DFT results

Calculations on the (11-20) surface of Y2(CN2)3 (R-3c) (ending in CN4 over 2 C, from the bulk band edges) with DFT-HSE06 yield a surface ionization energy of 7.57 eV.
Calculations on CsAg2CuS2 (C2/m) with r2SCAN+rVV10 shifted to the HSE06 gap yield a refractive index at long wavelengths of 2.19, an electronic permittivity of 4.82, a refractive index at 589 nm of 2.34, a birefringence at long wavelengths of 0.165, a birefringence at 589 nm of 0.259 and a Abbe number of 9.5.
With DFT-r2SCAN, we obtain for La2MgPd5 (I4mm) a reflectance (450 nm) of 43 %, a reflectance (550 nm) of 45 %, a reflectance (633 nm) of 50 % and a reflectance (650 nm) of 51 %.
With DFT-r2SCAN, we obtain for Ca3Ru4Ga4 (I-43m) an interband ε2 (3 eV) of 10 and an interband ε2 (5 eV) of 7.6.
Calculations on C16H18N4Na2O12V2 (P-1) with r2SCAN+rVV10 yield a mean Bader basin volume (Na) of 9.0 Å³, a mean Bader basin volume (V) of 7.4 Å³, a mean Bader basin volume (C) of 9.4 Å³, a mean Bader basin volume (O) of 17.7 Å³, a mean Bader basin volume (N) of 13.3 Å³ and a mean Bader basin volume (H) of 4.4 Å³.
With DFT-r2SCAN, we obtain for HgGaPaO5 (C2/c) an electron mass (along b) of 0.87 m_e, an electron mass (normal to the bc plane) of 0.89 m_e and an electron mass (along c) of 1.2 m_e.
With DFT-r2SCAN, we obtain for Cu2(CH4N2S)(CN)2 (P2_1) a mean Bader basin volume (Cu) of 15.2 Å³, a mean Bader basin volume (C) of 10.2 Å³, a mean Bader basin volume (N) of 18.0 Å³, a mean Bader basin volume (H) of 3.2 Å³ and a mean Bader basin volume (S) of 22.1 Å³.
Calculations on the neutral strontium vacancy in SrFeRhAs2 (I-4m2) (25 atoms per supercell, pure elements as reference) with r2SCAN+rVV10 (remark: doubtful: it includes the strain energy of another functional's geometry) yield a formation energy of 2.94 eV.
Calculations on a random alloy of Cd0.639Pb0.361Se (P63mc) with DFT-HSE06 (remark: The cell didn't keep the structure that is given, since its atoms moved up to 1.8 Å from their sites, so its values are those of a distorted form) yield a calculated band gap with spin-orbit coupling of 1.72 eV.
Calculations on Rh(111) on an InTaO4(010) substrate with r2SCAN+rVV10 (remark: this method failed a lab check: a work of adhesion's change between two substrates) yield a work of separation of 1.50 J/m², a work of adhesion (at most twice the metal's surface energy) of 1.50 J/m² and a contact angle of 116 degrees.
With DFT-HSE06, we obtain for a tungsten atom occupying an antimony lattice site in CuSbS3 (R-3) a transition level above valence band (+1/0) of 0.55 eV and a transition level below conduction band (+1/0) of 0.32 eV.
Calculations on Ba2ZnReO6 (Fm-3m) with DFT-PBEsol (remark: doubtful: the moment doesn't fit the electron count, so bands are partly filled on this k-mesh) yield a largest spin moment on one atom of 0.469 μB.
Calculations on AgRhSe2 (R-3m) with DFT-r2SCAN yield a volume of 22.3 Å³ per atom.
With DFT-r2SCAN, we obtain for TiSiO4 (Pnc2) a lattice constant a of 4.716 Å, a lattice constant b of 4.366 Å, a lattice constant c of 5.169 Å, a density of 4.367 g/cm³ and a mean distance to the nearest neighbour of 1.774 Å.
With MACE-MPA-0 (machine-learned potential), we obtain for LiCa2BiO (P4/mmm) (remark: without LO-TO splitting) a highest zone-center phonon frequency of 277 cm⁻¹.
Calculations on HfAgZn (P-6m2) with DFT-r2SCAN yield a lowest optical phonon at the zone centre (negative if imaginary) of 84.42 cm⁻¹.
Calculations on the (11-20) facet of CuHPO4 (R-3) (top layer O, then PO, O and H, from the bulk band edges) with DFT-r2SCAN yield a surface electron affinity of 7.49 eV.
Calculations on AgHgS (C2/m) with Boltzmann equation in r2SCAN yield a share of the lattice thermal conductivity that is tunnelling between modes at 300 K by the Boltzmann equation in r2SCAN of 15.16 %, a ratio of the best direction's lattice thermal conductivity to the worst's at 300 K by the Boltzmann equation in r2SCAN of 2.98, a lattice thermal conductivity in its worst direction at 300 K by the Boltzmann equation in r2SCAN of 0.42 W/(m K), a mean width of the phonons, as a share of their frequency, at 300 K by the Boltzmann equation in r2SCAN of 6.05 % and a mean lattice thermal conductivity in r2SCAN at 300 K of 0.736 W/(m K).
Calculations on WMoTe2Se2 (P3m1) with DFT-HSE06 yield a calculated band gap of 1.00 eV.
With r2SCAN+rVV10, we obtain for a SbI3/MoSi2N4 van der Waals heterostructure a binding energy of 13.8 meV/Å², a spacing of 3.53 Å and an interface dipole of 0.0656 eV.
Calculations on Fe3B2 (P4/mbm) (at 6 GPa) with PBEsol+DMFT yield a largest lasting moment of a d shell in the paramagnet of 1.032 μB, a largest instantaneous moment of a d shell of 1.990 μB and a mass enhancement of the quasiparticles of 2.602.
Calculations on Fe2CuGe2 (Pnma) with DFT-r2SCAN yield a largest atomic moment of 2.65 μB, a magnetisation of 0.00 T, a size of the spin polarisation at Fermi level of 0.00 % and a lead of parallel spins over the best other order of -78 meV per magnetic atom.
With DFT-r2SCAN, we obtain for Sr2Cu2TeO6Br2 (P2_1/c) (600 K) a lattice thermal conductivity within one 100 nm grain (a) of 0.43 W/(m K), a lattice thermal conductivity within one 100 nm grain (b) of 1.2 W/(m K) and a lattice thermal conductivity within one 100 nm grain (c) of 0.78 W/(m K).
With r2SCAN+rVV10, we obtain for Hg2Si3S8 (P-4) a bulk modulus of 38 GPa.
Calculations on electrons in Al2Mo3O12 (Pbcn) with r2SCAN + spin-orbit coupling (remark: The electrons are so heavy that they may hop rather than move in bands, which the calculation assumes) yield a Seebeck coefficient at 300 K (doping 1e+18 per cm³) of -749 μV/K, a Seebeck coefficient at 300 K (doping 1e+19 per cm³) of -551 μV/K, a Seebeck coefficient at 300 K (doping 1e+20 per cm³) of -353 μV/K and a Seebeck coefficient at 300 K (doping 1e+21 per cm³) of -160 μV/K.
With r2SCAN+rVV10, we obtain for InGa2As3 (Cc) an elastic constant (C46) of -11.6 GPa.
With DD-RSH-CAM, we obtain for Te substituting for Mg in MgO2 (Pa-3) (1 in 16) (remark: doubtful) a calculated widest gap near the Fermi level of 2.340 eV. Experimentally, MgO2 (Pa-3) has an optical gap of 4.41 eV (nanostructure, UV-Vis absorption).
Calculations on Rh8Sn (I4/mmm) with DFT-r2SCAN yield a nearest neighbours (Rh–Rh) of 2.65 Å and a nearest neighbours (Rh–Sn) of 2.76 Å.
With DFT-r2SCAN, we obtain for MgScRhSn (F-43m) a formation energy of -0.55 eV per atom.
Calculations on SrNp2F12 (I4/mcm) with DFT-r2SCAN yield a rms displacement at 298 K (Sr, c) of 0.096 Å, a rms displacement at 298 K (Sr, perpendicular to c) of 0.100 Å, a rms displacement at 298 K (Np, c) of 0.105 Å, a rms displacement at 298 K (Np, perpendicular to c) of 0.092 Å, a rms displacement at 298 K (F, c) of 0.155 Å and a rms displacement at 298 K (F, perpendicular to c) of 0.141 Å.
Calculations on MoB2O6 (C2) with DFT-HSE06 yield a formation energy of -2.16 eV per atom.
With DFT-r2SCAN, we obtain for AgTaF6 (P-31c) an electronic permittivity of 2.31, an ionic permittivity of 3.63, a refractive index of 1.52, a birefringence of 0.037, a reflectance below the gap of 0.043 and an electronic polarisability of 9.51 Å³ per formula unit.